MoS2, 2D form, bilayer, one layer rotated by 180°, S directly above S | LDA | ionisation energy 5.9 eV
ZrSn3S8, sheet, +2.4% biaxial strain in its plane | PBEsol | ionisation energy 6.7 eV
Sb2Te3 (space group R-3m), 2D form, number of layers: 2 | LDA | surface ionisation energy 4.9 eV
A-type Y2O3 (space group P-3m1), (11-20)-oriented surface, film 7.3 angstroms in thickness | PBE | surface ionisation energy 4.4 eV
BiSbSe3 (space group C2/m), 2D form, number of layers: 2 | PBE+D3(BJ) | surface ionisation energy 5.4 eV
NiClBr (space group R3m), 2D form, 1-layer | LDA (remark: doubtful) | surface ionisation energy 5.8 eV
BiCl3, 2D form, fixed YCl3 cell | LDA | ionisation energy 7.7 eV
ordered Zr0.5Ti0.5O2 (space group C2/m), (100)-oriented surface, film 10.1 angstroms in thickness | PBE | surface ionisation energy 5.9 eV
Zr8S12Te3Se, 2D form | HSE06 | ionisation energy 5.5 eV
Bi2S3, 2D form, two stacked monolayers, same orientation, sulfur above deeper-lying sulfur | HSE06+D3(BJ) | ionisation energy 6.5 eV
SnGeSeTe (space group R3m), (11-20)-oriented surface, film 6.3 angstroms in thickness | PBEsol | surface ionisation energy 4.5 eV
rock-salt BaO, (001)-oriented surface, film 5.5 angstroms in thickness | r2SCAN | surface ionisation energy 3.0 eV [experimental value: BaO (Fm-3m): surface ionisation energy = 5 eV (photoemission threshold)]
Na3Bi, (10-10)-cut slab, thickness ~9 Å, Li replacing the outermost Na atoms | PBEsol | ionisation energy 3.4 eV
ordered In0.75Ga0.25Te (space group Pm), 2D form, number of layers: 3 | PBEsol+D3(BJ) (remark: doubtful) | surface ionisation energy 5.0 eV
InGaAlP3 (space group P3m1), (11-20)-oriented surface, film 5.9 angstroms in thickness | r2SCAN | surface ionisation energy 5.7 eV
rock-salt LiCl, (001)-oriented surface, film 7.6 angstroms in thickness | PBEsol | surface ionisation energy 7.0 eV
Sc2AlN3, (10-10)-cut slab, film thickness ~8 Å, {211}-oriented with respect to the parent cubic axes, Lu in place of the outermost Sc | PBE | ionisation energy 3.4 eV
Al2GaP2As (space group Imm2), (010)-oriented surface, film 3.9 angstroms in thickness | PBE0@PBE | surface ionisation energy 6.4 eV
Ge2SSe (space group P21/m), sheet, 1 layer | LDA | surface ionisation energy 4.9 eV [experimental value: Ge2SSe (alloy, Pnma): surface ionisation energy = 5.6 eV (XPS)]
ordered Hf0.5Ti0.5S2, 2D form | PBE | ionisation energy 6.1 eV
BaHCl (space group P4/nmm), (100)-oriented surface, film 6.6 angstroms in thickness | PBE | surface ionisation energy 4.6 eV
BiSbSeTe2 (space group R3m), 2D form, 1-layer | PBE+D3 (remark: doubtful) | surface ionisation energy 5.0 eV
K2NiF4-type Ba2SnO4, (001)-oriented surface, film 19.8 angstroms in thickness | PW91 | surface ionisation energy 3.8 eV
LiAs4O6I (space group P6/mmm), (0001)-oriented surface | r2SCAN+rVV10 | surface ionisation energy 6.1 eV
InGaAlAs3 (space group P3m1), (11-20)-oriented surface, film 8.3 angstroms in thickness | HSE06@PBE | surface ionisation energy 5.5 eV
Bi2Sb2SeTe5 (space group Cm), 2D form, number of layers: 2 | PBE+D3 (remark: doubtful) | surface ionisation energy 4.7 eV
HfSnZr2O8, 2D form | PBEsol | ionisation energy 8.0 eV
H-LaBO3 (space group P21/m), (010) surface, 7.7 Å film | PBE | surface ionisation energy 6.2 eV
KBiTe2 (space group R-3m), (10-14) surface | r2SCAN | surface ionisation energy 4.8 eV
In3GaTeSe3 (space group Cm), sheet, 1 layer | PBE+D3(BJ) (remark: doubtful) | surface ionisation energy 5.9 eV
MgZnO2 (space group R3m), (11-20) surface, 8.1 Å film | PBEsol | surface ionisation energy 5.5 eV
WMoS2Se2 (space group Cm), sheet, 1 layer | LDA | surface ionisation energy 5.8 eV